Computed values

We ran r2SCAN meta-GGA on monoclinic Ag2HgI4 (space group #4) and found that its energy of formation is -0.31 eV per atom.

When pyrite-type SiO2 is calculated with HSE06 hybrid DFT, the calculated least direct gap is 6.47 eV. Experimentally, SiO2 (P42/mnm) has an optical gap of 8.75 eV (single crystal, 290 K, optical absorption threshold).

We ran r²SCAN+rVV10 on tetragonal YNbO4 (space group I41/a) and found that its volume is 12.2 Å³ per atom. Experiment gives YNbO4 (C2/c) a volume of 12.36 Å³/atom (diffraction).

When tetragonal Li2CdZnP2 (space group #115) is calculated with r2SCAN meta-GGA, the density is 4.10 g/cm³, the energy above competing phases is 12 meV/atom and the cohesive energy is 2.68 eV/atom.